formula & symmetry & theory & remark & bulk-to-shear modulus ratio & longitudinal sound velocity vL [km s⁻¹] & vt [km s⁻¹] & average elastic wave velocity vm [km s⁻¹] & ΘD [K] & minimal lattice thermal conductivity (k_min) [W m⁻¹ K⁻¹] & observed \\
\hline
La₄Au₉Al₁₃ & P-6m2 & r²SCAN & metallic, and in good metals electrons carry most of the heat & 2.28 & 4.43 & 2.33 & 2.61 & 288 & 0.70 & - \\
ScCoCuIn & F-43m & r²SCAN & metallic, and in good metals electrons carry most of the heat & 1.79 & 5.06 & 2.86 & 3.18 & 376 & 0.95 & - \\
yttrium hexaboride & Pm-3m & r²SCAN & metallic, and in good metals electrons carry most of the heat & 2.08 & 8.89 & 4.81 & 5.37 & 747 & 2.3 & Debye temperature 706 K (CaB6-type cubic, single crystal, calorimetric, low-temperature specific heat) \\
Ca₂Ru₃B₅ & C2 & r²SCAN & metallic, and in good metals electrons carry most of the heat & 2.34 & 6.66 & 3.48 & 3.89 & 483 & 1.3 & - \\
Ce₃CuSnS₇ & P6₃ & r²SCAN & - & 2.18 & 4.21 & 2.24 & 2.51 & 262 & 0.60 & - \\
ZrCl & R-3m & r2SCAN+rVV10 & metallic, and in good metals electrons carry most of the heat & 2.41 & 3.81 & 1.97 & 2.21 & 232 & 0.54 & - \\
Ba₂Pd₆ZnAs & C2/m & r²SCAN & metallic, and in good metals electrons carry most of the heat & 3.09 & 3.69 & 1.75 & 1.97 & 210 & 0.51 & - \\
VCr₂Ru₅ & Fmm2 & r²SCAN & metallic, and in good metals electrons carry most of the heat & 2.21 & 6.27 & 3.33 & 3.72 & 467 & 1.3 & - \\
TaCuAu₄ & P4/mmm & r²SCAN & metallic, and in good metals electrons carry most of the heat & 4.17 & 3.56 & 1.52 & 1.72 & 201 & 0.57 & - \\
NbNiPd2 & Pmmn & r²SCAN & metallic, and in good metals electrons carry most of the heat & 2.99 & 5.42 & 2.61 & 2.93 & 360 & 1.0 & - \\
Zr3CuN & Cmcm & r²SCAN & metallic, and in good metals electrons carry most of the heat & 2.04 & 5.99 & 3.26 & 3.64 & 425 & 1.1 & - \\
TlSnF₇ & P2₁/c & r²SCAN & - & 1.57 & 3.94 & 2.31 & 2.57 & 317 & 0.82 & - \\
BaY₂Te₄ & Pnma & r2SCAN+rVV10 & - & 1.95 & 3.66 & 2.02 & 2.25 & 204 & 0.40 & - \\
simple cubic Bi & Pm-3m & r2SCAN+rVV10 & metallic, and in good metals electrons carry most of the heat & 1.42 & 3.11 & 1.88 & 2.08 & 191 & 0.36 & Bi (R-3m): longitudinal speed of sound 2.18 km/s (plate (bulk) velocity), Debye temperature 117 K (calorimetric); Bi (α-As type, R-3m): transverse speed of sound 1140 m/s \\
O1-lithium titanium disulfide & - & r²SCAN & - & 1.28 & 6.36 & 3.94 & 4.34 & 512 & 1.2 & - \\
Ni₅Si & C2/m & r²SCAN & metallic, and in good metals electrons carry most of the heat & 2.52 & 6.41 & 3.27 & 3.66 & 499 & 1.5 & - \\
Sc2AuAl2 & P4/mbm & r²SCAN & metallic, and in good metals electrons carry most of the heat & 2.18 & 5.12 & 2.73 & 3.05 & 340 & 0.82 & - \\
C₁₄H₁₄Cl₂CuN₂O₂ & P-1 & r2SCAN+rVV10 & - & 2.34 & 3.51 & 1.83 & 2.05 & 281 & 0.85 & - \\
AgSnGe2Te4 & P2/m & r2SCAN+rVV10 & metallic, and in good metals electrons carry most of the heat & 2.28 & 3.62 & 1.90 & 2.13 & 212 & 0.46 & - \\
Sc₄Ir₂CuZn & R-3m & r²SCAN & metallic, and in good metals electrons carry most of the heat & 2.75 & 4.81 & 2.38 & 2.67 & 309 & 0.80 & - \\
YScMo₂C₃ & Cm & r²SCAN & metallic, and in good metals electrons carry most of the heat & 1.90 & 6.87 & 3.82 & 4.25 & 525 & 1.4 & - \\
Ti₂PdPtZn₄ & P-4m2 & r²SCAN & metallic, and in good metals electrons carry most of the heat & 4.41 & 4.57 & 1.91 & 2.16 & 263 & 0.78 & - \\
KAuSe & Cmcm & r2SCAN+rVV10 & - & 2.18 & 2.29 & 1.22 & 1.36 & 133 & 0.28 & - \\
Mn & Im-3m & r²SCAN & metallic, and in good metals electrons carry most of the heat & 1.46 & 4.99 & 2.98 & 3.30 & 399 & 1.0 & Mn (A12, I-43m): longitudinal speed of sound 5.56 km/s, transverse speed of sound 3280 m/s; Mn (I-43m): Debye temperature 400 K (calorimetric, heat capacity Debye fit) \\